Simulation summary

Calculations on selenium-site arsenic (AsSe) in AgBSe₂ [I-42d, #122] with r²SCAN with HSE06 band edges yield an unpaired-spin count for q = 0 of 1 and an unpaired-spin count for q = -1 of 0.00.
With r²SCAN with HSE06 band edges, we obtain for La on Sr's site in SrTiO3 [Imma] (in the growth that favours it most) (remark: By its imaginary polar vibration the perfect crystal would distort at 0 K, and these numbers are for the undistorted form) a defect formation energy E^f for a mid-gap Fermi level of -1.56 eV.
With HSE06 with r²SCAN's spin-orbit shift, we obtain for 1L-SnO/1L-BiOBr a theoretical bandgap of BiOBr of 3.08 eV and a theoretical bandgap of SnO of 3.96 eV.
With r2SCAN, we obtain for Ru₅Zr₃Si₂ [P4/mbm, #127] a C_abs/V of a small sphere in water (400–700 nm) of 8.4 μm²/μm³ and a C_abs/V of a small sphere in water (700–1350 nm) of 2.4 μm²/μm³.
Calculations on Al₂CuCo [Pmc2₁, #26] with optPBE-vdW yield a near-Fermi-level density of states (DOS, window half-width ≈ 0.2 eV) of 0.445 states/eV per atom.
With r²SCAN+rVV10, we obtain for La6AsP4 [Cmcm] an occupied As 4p band centre relative to EF of -2.56 eV, a phosphorus 3p occupation number per atom of 3.8 and an occupied P 3p band centre relative to EF of -2.48 eV.
With LMBJ, we obtain for InRbS₂ [I-4m2, #119] (in the unit cell of KInS₂) a theoretical min. direct gap of 3.144 eV.
Calculations on Y₂BaSi₃O₁₀ [P2₁/m, #11] with HSE06 yield a clamped-ion dielectric permittivity ε(∞) of 2.93, a refractive index n of 1.71, a double refraction of 0.025, a below-gap reflectance of 0.069 and a high-frequency polarizability α∞ of 20.4 Å³ per formula unit.
Calculations on C16 CuAl₂ (ε_[100] = -0.75%, uniaxial) with PET-OMAD-S (machine-learned potential) yield a strain energy Es of 0.250 meV atom⁻¹ and a uniaxial stress (+ tensile, − compressive) of -0.739 GPa.
With r2SCAN, we obtain for CaNa₆O₄ [P6₃mc, #186] an electron band mass of 0.43 mₑ.
With r2SCAN, we obtain for AuBiO₃ [Pbcm, #57] an E(VB) − E(VB−1) of 0.71 eV.
With rMS-RPBEl, we obtain for 1T-stannic sulfide a theoretical min. direct gap of 2.188 eV. Measurements on it find a smallest direct gap of 2.88 eV (optical measurement).
With r2SCAN, we obtain for PtFe₂Mn [I4/mmm, #139] an electric field gradient Vzz at Mn of 0.66 ×10²¹ V/m², a quadrupole asymmetry parameter for manganese of 0.00, a Mn quadrupolar coupling magnitude of 5.25 MHz, a Mn NQR frequency ν_NQR (highest line) of 1.58 MHz, an electric field gradient Vzz at Fe of 4.60 ×10²¹ V/m² and a quadrupole asymmetry parameter for iron of 0.00.
With r2SCAN, we obtain for AlCu₃La₂Ge₄ [P-4m2, #115] a DOS(EF) of 0.17 per eV per atom.
With r²SCAN+rVV10 with HSE06 band edges, we obtain for an indium-site vacancy (VIn) in In₃AsP₂ [Cc, #9] (on the 4a site, fractional coordinates 0.01, 0.41, 0.01) a trap level Et − Ev (+1/-3) of 0.87 eV and a trap depth Ec − Et (+1/-3) of 0.20 eV.
With PBEsol, we obtain for a (110) film of TiNiGe (about 8 Å thick (on the ordered crystal's own axes), with Sn for the outermost Ge) a near-Fermi-level density of states (DOS, window half-width ≈ 0.2 eV) of 0.687 states/eV per atom.